Calculated properties

With r²SCAN, we obtain for calcium tin oxide (CaSn₂O₅) in Cmcm, orthorhombic an electronic dielectric constant of 3.67, a phonon contribution to the static permittivity of 5.73, a refractive index of 1.92, an optical anisotropy Δn of 0.034, a reflectance R (hν < Eg) of 0.099 and an electronic polarisability of 12.8 Å³ per formula unit.
As measured, CdP2 (P43212) has a refractive index of 3.281 (single crystal, at 632.8 nm, along c, 293 K). As measured, CdP2 (tetragonal) has an electronic permittivity of 8.1 (single crystal, in the basal plane, 300 K, infrared reflectivity oscillator fit). With r²SCAN, we obtain for beta-cadmium diphosphide in P4₃2₁2, tetragonal an electronic dielectric constant of 8.88, a phonon contribution to the static permittivity of 1.81, a refractive index of 2.98, an optical anisotropy Δn of 0.096, a reflectance R (hν < Eg) of 0.247 and an electronic polarisability of 12.1 Å³ per formula unit.
In the lab, ZnP2 (P43212) shows a refractive index of 3.115 (single crystal, at 632.8 nm, along c, 293 K). Calculations on alpha-ZnP2 in P43212 with r²SCAN yield an electronic dielectric constant of 9.04, a phonon contribution to the static permittivity of 0.90, a refractive index of 3.01, an optical anisotropy Δn of 0.116, a reflectance R (hν < Eg) of 0.251 and an electronic polarisability of 10.2 Å³ per formula unit.
Calculations on barium niobium vanadium oxide (BaNb₂V₂O₁₁) in R3̄m, rhombohedral with HSE06 yield an electronic dielectric constant of 4.10, a refractive index of 2.02, an optical anisotropy Δn of 0.116, a reflectance R (hν < Eg) of 0.115 and an electronic polarisability of 30.5 Å³ per formula unit.
With HSE06, we obtain for PtP₂O₆F₂ in P3̄, trigonal an electronic dielectric constant of 3.04, a refractive index of 1.74, an optical anisotropy Δn of 0.215, a reflectance R (hν < Eg) of 0.073 and an electronic polarisability of 13.1 Å³ per formula unit.
Calculations on CaFeSnF6 in P42nm with HSE06 yield an electronic dielectric constant of 2.50, a refractive index of 1.58, an optical anisotropy Δn of 0.021, a reflectance R (hν < Eg) of 0.051 and an electronic polarisability of 11.3 Å³ per formula unit.
With r2SCAN+U, we obtain for magnesium molybdenum oxide (Mg₂Mo₃O₈) in P6₃mc, hexagonal an electronic dielectric constant of 5.53, a phonon contribution to the static permittivity of 5.81, a refractive index of 2.35, an optical anisotropy Δn of 0.642, a reflectance R (hν < Eg) of 0.163 and an electronic polarisability of 20.5 Å³ per formula unit.
With r²SCAN, we obtain for wurtzite-derived magnesium germanium nitride an electronic dielectric constant of 4.66, a lowest optical phonon frequency at Γ of 167 1/cm and a highest Γ-point phonon frequency including LO–TO splitting of 826 1/cm.
Calculations on lanthanum magnesium antimonide (LaMg₃Sb₃) in R3̄, rhombohedral with HSE06 yield an electronic dielectric constant of 10.6, a refractive index of 3.25, an optical anisotropy Δn of 0.195, a reflectance R (hν < Eg) of 0.280 and an electronic polarisability of 39.2 Å³ per formula unit.
With r²SCAN, we obtain for Cu₂ZrTeSe₂ in C2/m, monoclinic an electronic dielectric constant of 12.0, a phonon contribution to the static permittivity of 3.85, a refractive index of 3.46, an optical anisotropy Δn of 1.039, a reflectance R (hν < Eg) of 0.304 and an electronic polarisability of 26.4 Å³ per formula unit.
Calculations on CaMn2As2 in P-3m1 with HSE06 yield an electronic dielectric constant of 8.88, a refractive index of 2.98, an optical anisotropy Δn of 0.030, a reflectance R (hν < Eg) of 0.248 and an electronic polarisability of 18.6 Å³ per formula unit.
With r2SCAN+U, we obtain for La2CoAlO6 in R-3 an electronic dielectric constant of 5.20, a phonon contribution to the static permittivity of 18.8, a refractive index of 2.28, an optical anisotropy Δn of 0.022, a reflectance R (hν < Eg) of 0.152 and an electronic polarisability of 15.2 Å³ per formula unit.
Calculations on Cd₂TeSe in R3m, rhombohedral with HSE06 yield an electronic dielectric constant of 6.67, a refractive index of 2.58, an optical anisotropy Δn of 0.003, a reflectance R (hν < Eg) of 0.195 and an electronic polarisability of 19.6 Å³ per formula unit.
With r2SCAN and HSE06, we obtain for barium neodymium ruthenium oxide (Ba₂NdRuO₆) in Fm3̄m, cubic (remark: has imaginary modes) an electronic dielectric constant of 5.02, a refractive index of 2.24, an optical anisotropy Δn of 0.000, a reflectance R (hν < Eg) of 0.147, an electronic polarisability of 21.1 Å³ per formula unit and an ωLO,max of 724 1/cm.
With r²SCAN, we obtain for barium calcium vanadium oxide (BaCaV₂O₇) in Pnma, orthorhombic an electronic dielectric constant of 3.44, a phonon contribution to the static permittivity of 9.23, a refractive index of 1.86, an optical anisotropy Δn of 0.051, a reflectance R (hν < Eg) of 0.090 and an electronic polarisability of 17.8 Å³ per formula unit.
With r²SCAN, we obtain for barium aluminum oxide (BaAl₄O₇) in Pmn2₁, orthorhombic an electronic dielectric constant of 2.79, a phonon contribution to the static permittivity of 7.84, a refractive index of 1.67, an optical anisotropy Δn of 0.011, a reflectance R (hν < Eg) of 0.063 and an electronic polarisability of 14.4 Å³ per formula unit.
With HSE06, we obtain for lanthanum tantalum oxide (LaTa₃O₆) in P6₃/mcm, hexagonal an electronic dielectric constant of 7.23, a lowest optical phonon frequency at Γ of 48 1/cm and a highest Γ-point phonon frequency including LO–TO splitting of 696 1/cm.
With r2SCAN and r2SCAN+rVV10, we obtain for copper vanadium oxide (CuVO₄) in Imma, orthorhombic an electronic dielectric constant of 8.82, a refractive index of 2.97, an optical anisotropy Δn of 1.466, a reflectance R (hν < Eg) of 0.246, an electronic polarisability of 11.0 Å³ per formula unit and an ωLO,max of 921 1/cm.
Calculations on Ca₄P₆O₁₉ in P1̄, triclinic with HSE06 yield an electronic dielectric constant of 2.52, a refractive index of 1.59, an optical anisotropy Δn of 0.014, a reflectance R (hν < Eg) of 0.051 and an electronic polarisability of 29.9 Å³ per formula unit.
Calculations on TiSn2O4 in P42/mbc with HSE06 yield an electronic dielectric constant of 5.94, a refractive index of 2.44, an optical anisotropy Δn of 0.069, a reflectance R (hν < Eg) of 0.175 and an electronic polarisability of 16.0 Å³ per formula unit.
Calculations on calcium palladium oxide (Ca₆PdO₈) in Fm3̄m, cubic with HSE06 yield an electronic dielectric constant of 3.65, a refractive index of 1.91, an optical anisotropy Δn of 0.000, a reflectance R (hν < Eg) of 0.098 and an electronic polarisability of 23.5 Å³ per formula unit.
With HSE06, we obtain for AgSO₄·H₂O in P1̄, triclinic an electronic dielectric constant of 3.49, a refractive index of 1.87, an optical anisotropy Δn of 0.315, a reflectance R (hν < Eg) of 0.092 and an electronic polarisability of 10.9 Å³ per formula unit.
With HSE06, we obtain for GeAs₂O₇ in P1̄, triclinic an electronic dielectric constant of 2.97, a refractive index of 1.72, an optical anisotropy Δn of 0.046, a reflectance R (hν < Eg) of 0.070 and an electronic polarisability of 12.3 Å³ per formula unit.
With r2SCAN and r2SCAN+rVV10, we obtain for Ag₂GeTe₃ in Cmc2₁, orthorhombic an electronic dielectric constant of 13.6, a phonon contribution to the static permittivity of 1.97, a refractive index of 3.69, an optical anisotropy Δn of 0.399, a reflectance R (hν < Eg) of 0.329 and an electronic polarisability of 35.6 Å³ per formula unit.